HfZrO$_{4}$ in Pc, #7, Y$_{\mathrm{Hf}}$-Al$_{\mathrm{Hf}}$ associate, long-range-ordered alloy by DFT-r2SCAN (remark: the host may rearrange around Al_Hf–Y_Hf(0)) → binding energy of the complex (Al$_{\mathrm{Hf}}^{×}$ + Y$_{\mathrm{Hf}}^{×}$ ⇌ (Al$_{\mathrm{Hf}}$-Y$_{\mathrm{Hf}}$)$^{×}$, energy released on pairing) 0.84 eV
CaMnCuC in P4/nmm by DFT-r2SCAN → formation energy per atom -0.03 eV atom⁻¹
MgSn(BO$_{3}$)$_{2}$ in R-3, #148 by DFT-r2SCAN → rms atomic displacement of magnesium per Cartesian direction at 0 K 0.050 Å, rms atomic displacement of tin per Cartesian direction at 0 K 0.030 Å, rms atomic displacement of boron per Cartesian direction at 0 K 0.050 Å, rms atomic displacement of oxygen per Cartesian direction at 0 K 0.052 Å
Ir$_{7}$Cd in Fm-3m, #225 by DFT-HSE06 → v$_{L}$ (polycrystal) 5.321 km/s, transverse sound velocity v$_{t}$ of the polycrystalline aggregate 3.021 km/s, Debye temperature from elastic constants 410.3 K
alpha-quartz-type GaAsO$_{4}$ in P3$_{1}$21, #152, Ga$_{\mathrm{i}}$, at the allowed chemical potentials that minimize its formation energy by r2SCAN with HSE06 band edges (remark: further charges may be stable) → defect formation energy E^f for a mid-gap Fermi level 3.04 eV
Cd$_{5}$Zn$_{2}$Se$_{3}$Te$_{4}$ in P1, #1, Al$_{\mathrm{Cd}}$ (site 5 of 5), sublattice concentration 1/10 by rVV10 (remark: doubtful: it includes the strain energy of another functional's geometry) → energy of substitution 0.28 eV
Cd$_{4}$Hg$_{2}$Se$_{2}$TeS$_{3}$ in C2, #5 by DFT-HSE06 → maximum phonon frequency at Γ (simulation cell) 267.7 cm^-1, formation energy referenced to the Imm2 phases of Cd$_{2}$HgSeTe$_{2}$ and Cd$_{2}$HgSeS$_{2}$ 18.94 meV per atom
anatase-type SnO$_{2}$ by DFT-HSE06 (remark: doubtful: it includes the strain energy of another functional's geometry) → ΔE (vs. Pbca phase) 11.22 meV per atom
ZrSi2O6 in C2/c by DFT-HSE06 → calculated E$_{g}$ 6.79 eV
SrCuGe in I4$_{1}$md, #109 by DFT-r2SCAN → C11 99.9 GPa, C12 33.9 GPa, C13 37.0 GPa, C33 125 GPa, C44 35.1 GPa, C66 33.8 GPa
Fm-3m PbTe(100) on P4/nmm BaHBr(001), fit 2 by r2SCAN+rVV10 with HSE06 band edges → hole barrier from PbTe into BaHBr 1.73 eV, electron barrier from BaHBr into PbTe -1.96 eV
LuNaSSe in R-3m, #166 by DFT-r2SCAN → harmonic mean of the directional hole effective masses 1.205 m_e
CaSO4 in I41/amd by DFT-r2SCAN → in-plane electron effective mass m*$_{ab}$ 0.55 m_e, electron effective mass along c 0.64 m_e
SrCa$_{2}$RhIn in P4/mmm, #123 by DFT-r2SCAN → DOS at E$_{F}$ 0.50 per eV per atom
Y12Ni5Bi in Immm by DFT-r2SCAN → mean Bader charge on yttrium atoms 1.08 e, mean Bader charge on nickel atoms -2.17 e, mean Bader charge on bismuth atoms -2.06 e
MgSi16O32 in P2/m by DFT-r2SCAN → energy above the hull (EAH) 87 meV per atom, cohesive energy 6.32 eV atom⁻¹, D$_{calc}$ 1.98 g/cm^3
zinc sulfide (110) [F-43m] covered by indium antimonide (110) [F-43m] by r2SCAN+rVV10 with HSE06 band edges → hole barrier from InSb into ZnS 1.90 eV, electron barrier from ZnS into InSb -1.41 eV
VPtNi in P-6m2 by HISS (remark: without LO-TO splitting) → top zone-centre optical mode 275 cm^-1
Rb$_{2}$ZrCl$_{2}$Br$_{4}$ in C2/m, #12 by DFT-r2SCAN → relative permittivity ε$_{r}$ (electronic contribution, averaged over directions) 3.153, polarization-averaged long-wavelength refractive index 1.776
Rb$_{2}$Np$_{3}$RuO$_{12}$ in R-3m, #166 by DFT-r2SCAN → saturation magnetization 0.11 T, Fermi-level spin polarization -100 %
NaInSe$_{2}$ in I-42d, #122 by DFT-r2SCAN (remark: without LO-TO splitting) → top zone-centre optical mode 217 cm^-1
La2CoPtO6 in P21/c by DFT-PBEsol → maximum atom-resolved spin moment 2.354 Bohr magnetons [measured: ordered moment 2.8 μB (monoclinic double perovskite, for Co, 12 K, neutron powder diffraction)]
Zr3S3SeTe2 in P31m by rVV10 → lowest q = 0 optical phonon frequency ν$_{opt}$ (minus sign if imaginary) 68.86 cm^-1
Sc$_{3}$CuIn$_{3}$Si$_{2}$ in P-62m, #189 by DFT-r2SCAN → DOS at E$_{F}$ 0.47 per eV per atom